Computed values

With r2SCAN+rVV10, we obtain for UTiSe4 [P2/m] a formation energy per atom of -1.33 eV per atom.

Calculations on the Pu-La-Co compound Pu4LaCo3 [I4/mcm] with BEEF-vdW (remark: doubtful) yield a theoretical electronic band gap of 0.00 eV.

Calculations on Cl2FLa [R3m] (+1.5% axial strain in the [1-100] direction) with HSE06+BSE (remark: doubtful) yield a binding energy E_b of the lowest-energy direct exciton of 1.419 eV, a lowest bright exciton energy of 4.710 eV and a RI at 589 nm (incl. excitons) of 1.873.

Calculations on the (101) surface of IrAuSn4 [P4/mmm] (7.5 Å film) with HISS (remark: doubtful) yield a workfunction of 4.43 eV.

With r2SCAN+rVV10 shifted to the HSE06 gap, we obtain for the sodium lanthanum neptunium selenide Na3La2NpSe6 [C2/m] a long-wavelength refractive index of 2.37, a high-frequency relative permittivity of 5.61, a 589 nm refractive index of 2.60, a double refraction at long wavelengths of 0.204, a birefringence at 589 nm of 0.376 and a photon energy hν at the 1 per micron onset of direct absorption of 2.29 eV.

With r2SCAN+rVV10, we obtain for the potassium thulium tin chloride KTmSnCl6 [P312] a conduction-band effective mass of 2.70 m0.

With r²SCAN, we obtain for the Ba-Ag-Sn compound Ba3Ag2Sn9 [Immm] a spectral width of the hyperbolic regime of 0.00 eV and an absorptive part ε_2 of the interband dielectric function averaged from 800 to 2500 nm of 33.

With r²SCAN, we obtain for the Ti-V-Al compound TiV2Al4 [I4/mmm] a real part of the dielectric constant at a wavelength of 633 nm of 1.3 and an optical dielectric constant (imaginary part, 633 nm) of 20.

Calculations on K2Lu(CO3)(PO4) [P21/m] with r²SCAN yield a Bader partial charge averaged over K sites of 0.88 e, a Bader partial charge averaged over Lu sites of 2.27 e, a Bader partial charge averaged over C sites of 2.35 e, a Bader partial charge averaged over P sites of 3.87 e and a Bader partial charge averaged over O sites of -1.47 e.

Calculations on the Ca-Pd compound Ca3Pd [Cmcm] with r²SCAN yield a nearest-neighbour Ca–Pd distance of 2.94 Å.

With HSE06, we obtain for alpha-calcium fluoride a theoretical electronic band gap of 9.31 eV. As measured, it has a band gap of 12.5 eV.

With r2SCAN+rVV10, we obtain for chromium silicon telluride (CrSiTe3) [R-3] (+2.4% axial strain in the [1-100] direction) a largest local spin magnetic moment μ_spin of 3.330 Bohr magnetons. Experimentally, unstrained CrSiTe3 (rhombohedral van der Waals layered, R-3) has an ordered moment of 2.8 μB (single crystal, for Cr, 2 K, isothermal magnetization).